Ba3Si23 (Pm-3n) by DFT-r2SCAN -> volume per atom 20.8 Å^3/atom
Ta3WB4 (Amm2) by DFT-r2SCAN -> volume per atom 11.0 Å^3/atom
AgAlSe2 (P3m1) by DFT-HSE06 -> volume per atom 21.4 Å^3/atom [measured: AgAlSe2 (I-42d): volume = 23.83 Å³/atom (diffraction)]
C15H18N2O4 (P-1) by r2SCAN+rVV10 -> volume per atom 8.8 Å^3/atom
WS2 (P-6m2), at 1 GPa by PET-OMat-S+D3(BJ) (machine-learned potential) -> volume per atom 17.7 Å^3/atom [measured: WS2 (R3m) at ambient pressure: volume = 17.74 Å³/atom (diffraction)]
cubic Mn3Ga (Fm-3m) by DFT-HSE06 (remark: doubtful) -> volume per atom 16.0 Å^3/atom
BeAl2SnO6 (Pnma) by DFT-HSE06 -> volume per atom 9.2 Å^3/atom
Tb2MgPd2 (P4/mbm) by DFT-r2SCAN -> volume per atom 22.2 Å^3/atom [measured: volume = 22.13 Å³/atom (diffraction)]
Ni2FeGa (Fm-3m) by DFT-r2SCAN -> volume per atom 11.6 Å^3/atom
RhCu4 (I4/m) by DFT-PBEsol -> volume per atom 11.8 Å^3/atom
Pd5AgAu2 (Pbam) by DFT-r2SCAN -> volume per atom 15.8 Å^3/atom
PdGa5 (P21/m) by DFT-r2SCAN -> volume per atom 17.8 Å^3/atom [measured: PdGa5 (I4/mcm): volume = 17.33 Å³/atom (diffraction)]
Na2Ta2Se3S (P3m1), +1% biaxial strain in the (0001) plane by DFT-r2SCAN -> volume per atom 19.8 Å^3/atom
chalcopyrite CdSnAs2 by r2SCAN+rVV10 -> volume per atom 28.0 Å^3/atom
YZrCo6 (R3m) by DFT-r2SCAN -> volume per atom 14.0 Å^3/atom
LiNbAs2O6 (C2) by DFT-r2SCAN -> volume per atom 13.8 Å^3/atom
Y2AgGa (Amm2) by DFT-r2SCAN -> volume per atom 24.2 Å^3/atom
ordered HgS0.25Se0.75 (Pm) by r2SCAN+rVV10 -> volume per atom 28.4 Å^3/atom
NaLaFeO4 (I4mm) by r2SCAN+U -> volume per atom 12.5 Å^3/atom
TiPdNiAl (P-6m2) by DFT-r2SCAN -> volume per atom 14.5 Å^3/atom
BaPt (P63/mmc) by DFT-r2SCAN -> volume per atom 30.5 Å^3/atom [measured: volume = 30.01 Å³/atom (293 K, diffraction)]
HgPbZnCdS4 (Cm) by DFT-PBEsol -> volume per atom 24.7 Å^3/atom
ordered K0.5Na0.5TaO3 (Amm2), +4.5% biaxial strain in the (001) plane by MACE-MPA-0 (machine-learned potential) -> volume per atom 13.7 Å^3/atom
Ca5Mg (Cmmm) by DFT-r2SCAN -> volume per atom 38.8 Å^3/atom